compound	symmetry	theory	calculated bandgap energy [eV]	observed
Nb2Mo2O11	C2	r²SCAN	2.2	-
vacancy-ordered double perovskite Cs2SnCl6	Fm-3m	LDA	2.2	optical gap = 4.4 eV (cubic vacancy-ordered perovskite, powder, optical absorption)
K2NaFeO2	P42/mnm	r²SCAN	1.6	-
kononovite (NaMg(SO4)F)	-	HSE06	7.8	-
zinc blende BeS	-	PBE+U	3.1	band gap = 5.5 eV
Cs3Tl(TeO3)2	Cm	HSE06	3.3	-
SrGa2Se4	I422	HSE06	2.8	-
KGa2Sn2	I4/mmm	r²SCAN	0.0	-
BaLa2O2F4	P4/nmm	r2SCAN+rVV10	4.7	-
cubic CeO2	-	DD-r2SCANH with spin-orbit coupling	3.5	band gap = 3.2 eV (cubic)
PbCl2-type ThS2	Pnma	DD-r2SCANH with spin-orbit coupling	1.9	-
L12 ScAl3	-	r²SCAN	0.0	-
KZn4As3	R-3m	r2SCAN+rVV10	0.3	-
Sr4HfTi3O12	Cmmm	HSE06	3.4	-
B2 SiRu	-	GGA-PBEsol	0.0	SiRu (P213): band gap = 0.31 eV (activated resistivity)
calcite (CaCO3)	-	MS2	5.6	-